Computed values

| Compound | Space group | Case | Functional | Remark | Result | experiment |
|---|---|---|---|---|---|---|
| Mg2CdS3 | Fdd2 | (100) surface, ending in Mg2CdS3 over Mg2CdS3, from the bulk band edges | DFT-r2SCAN | - | E_vac − E_CBM 3.58 eV | - |
| YSb3Se6(001) surface | No. 11 | - | r2SCAN+rVV10 | - | specific surface energy 0.25 J/m2 | - |
| C6Br4O6Ru2 | No. 12 | at 4 gigapascals | HSE06+D3 | - | theoretical E_g 3.43 eV | - |
| Nb2AlN | P63/mmc | - | r2SCAN-L | - | D(E) averaged from about 0.2 eV below to about 0.2 eV above E_F 0.282 states/eV per atom | - |
| Ce2O2Te | No. 139 | - | DFT-HSE06 | - | theoretical E_g^dir 2.70 eV | optical gap = 2.1 eV (roughly, at an unstated temperature, from a diffuse-reflectance Tauc plot, on a powder) |
| Mg5Ag4Ge | No. 123 | - | DFT-r2SCAN | - | electric field gradient V_zz at Ge -3.26 ×10²¹ V/m²; Ge-site field-gradient asymmetry parameter 0.00; Ge quadrupolar coupling magnitude 15.5 MHz; highest pure quadrupole resonance frequency of germanium 2.58 MHz | - |
| MgNbNi2 | No. 225 | - | PET-OMat-S (machine-learned potential) | - | longitudinal sound speed in the polycrystalline material 5.636 km s⁻¹; polycrystalline transverse sound velocity 2.850 km s⁻¹; elastic-constant Debye temperature T_D 393.1 K | - |
| Hf5GaSn3 | No. 193 | - | DFT-r2SCAN | - | elongation of the equilibrium morphology 1.06; flatness of the crystal's equilibrium form 1; fraction of the Wulff shape covered by the predominant {hkl} family 48 %; average surface energy of the equilibrium crystal shape 1.58 J/m2; ΔE_f (5 nm particle) -0.270 eV/atom; Wulff crystal sphericity 0.94 | - |
| La3S4 | No. 166 | - | rVV10 | - | D(E) averaged from about 0.2 eV below to about 0.2 eV above E_F 0.350 states/eV per atom; Voigt–Reuss–Hill shear modulus 12.95 GPa; VRH Young's modulus 34.90 GPa; second-order elastic constant C11 88.11 GPa; second-order elastic constant C12 31.91 GPa; second-order elastic constant C13 22.59 GPa | - |
| Nb5W4Mo | No. 123 | - | DFT-r2SCAN | - | plasma frequency ω_p 7.69 eV; Fermi-surface rms average of v_F 8.44 ×10⁵ m/s; ρ_0λ product 7.41 ×10⁻¹⁶ Ω m²; minimum plasma frequency 7.04 eV; maximum plasma frequency 8.00 eV; figure of merit ρλ along the optimal transport axis 6.84 ×10⁻¹⁶ Ω m² | - |
| AlB2 | No. 191 | - | DFT-r2SCAN | - | min. optical phonon freq. at Γ (imag. as negative) 303.7 1/cm | - |
| Cd3IrO6 | No. 146 | - | DFT-r2SCAN | - | theoretical E_g^dir 0.66 eV | - |
| YCo4Ga8 | No. 139 | - | DFT-r2SCAN | - | volume 14.2 A^3/atom | - |
| film of PtSi on AlAs(001) | - | - | DFT-r2SCAN | - | interface energy per unit area 0.53 J/m2 | - |
| LaMg2NbN4 | No. 31 | - | DFT-r2SCAN | - | ε_∞ 5.67; lattice contribution to the static dielectric constant 8.00; refractive index (RI) 2.38; birefringence 0.157; sub-bandgap reflectance 0.167; α_el 17.5 Å³ per formula unit | - |
| baddeleyite (ZrO2) | - | defect pair of substitutional Ge on the Zr site and substitutional Ca on the Zr site | DFT-HSE06 | - | net spin moment at charge -2 0 μ_B; net spin moment at charge -4 0 μ_B | - |
| amorphous 69.5Al2O3·30.5SiO2 | - | - | r2SCAN+rVV10 | a learned potential made the glass; this method failed its lab check; its conductivities tend to be low | κ_AF at 300 K 1.38 W/mK; thermal diffusivity κ/(ρc) at 300 K 0.586 mm²/s | - |
| Sr3Au4Zn2Al2 | P-3m1 | - | DFT-r2SCAN | - | interband ε_2 at 0.5 eV 86; interband ε_2 at 0.75 eV 32; interband ε_2 at 1 eV 19; interband ε_2 at 1.25 eV 13; interband ε_2 at 1.5 eV 14; interband ε_2 at 2 eV 14 | - |
| CaCuO2 | No. 123 | - | rev-vdW-DF2 | - | min. optical phonon freq. at Γ (imag. as negative) 142.3 1/cm | - |
| Y6NiSi2S14 | No. 143 | - | DFT-r2SCAN | - | Y phonon band center 137 1/cm; Ni phonon band center 144 1/cm; Si phonon band center 400 1/cm; S phonon band center 249 1/cm | - |
| TiSnPtS6 | No. 146 | - | r2SCAN+D3(BJ) | - | min. optical phonon freq. at Γ (imag. as negative) -32.35 1/cm | - |
| marcasite-type FeP2 | - | - | DFT-r2SCAN | - | electron polaron coupling constant α 0.372; polaronic binding energy of a conduction electron 21 meV; electron polaron effective mass 1.3 m_e; Fröhlich electron-phonon coupling parameter for holes 0.503; hole-polaron binding energy E_b 29 meV; hole effective mass including the polaron correction 2.6 m_e | - |
| Rb2Pd3US6 | No. 69 | - | r2SCAN shifted to the HSE06 gap | - | refractive index along the a axis at 589 nm 2.33; index of refraction for b-polarized light (589 nm) 2.43; index of refraction along c at a wavelength of 589 nm 2.37 | - |
| RbNaAl2(CN2)4 | No. 18 | - | DFT-r2SCAN | - | volume 12.0 A^3/atom | - |
| La2Pt4Ga5 | No. 69 | - | DFT-r2SCAN | - | electric field gradient V_zz at La 16.8 ×10²¹ V/m²; La-site field-gradient asymmetry parameter 0.44; La quadrupolar coupling magnitude 83.8 MHz; highest pure quadrupole resonance frequency of lanthanum 17.6 MHz | - |
| HfZrO4 | No. 7 | defect pair of substitutional Si on the Hf site and substitutional Mg on the Hf site, compositionally ordered alloy | DFT-HSE06 | - | net spin moment at charge -2 0 μ_B | - |
| Al4SbAs3 | No. 215 | substitutional O on the As site, under the most favorable growth conditions for the defect | r2SCAN+rVV10 with HSE06 band edges | - | defect formation energy of the +1 charge state for E_F at the valence band edge 1.99 eV; defect formation energy of the 0 charge state for E_F at the valence band edge 2.88 eV; defect formation energy of the -1 charge state for E_F at the valence band edge 3.44 eV | - |
| La6As2N | No. 14 | - | r2SCAN+rVV10 | - | Bader partial charge averaged over La sites 0.90 e; Bader partial charge averaged over As sites -1.81 e; Bader partial charge averaged over N sites -1.76 e | - |
| Ba2Sr3Sb4 | P21/c | (100) surface, ending in Sb over Ba, from the bulk band edges | r2SCAN+rVV10 | - | E_vac − E_CBM 4.03 eV | - |
| MgCoSnF6 | No. 149 | - | r2SCAN+U | - | magnetization M 0.00 Bohr magnetons per atom | - |
| Al2Te3 | No. 15 | - | DFT-r2SCAN | - | ρ_calc 5.205 g/cm³; average nearest-neighbour interatomic distance 2.725 angstrom; unit-cell edge length a 7.006 angstrom; unit-cell parameter b 12.25 angstrom; c lattice constant 6.852 angstrom; conventional-cell β 108.6 ° | Al2Te3 (hexagonal, P63mc): density = 4.5 g/cm³ |
| CaSb4Te7 | No. 164 | - | r2SCAN+rVV10 | - | electric field gradient V_zz at Ca -0.62 ×10²¹ V/m²; Ca-site field-gradient asymmetry parameter 0.00; Ca quadrupolar coupling magnitude 0.612 MHz; highest pure quadrupole resonance frequency of calcium 0.131 MHz | - |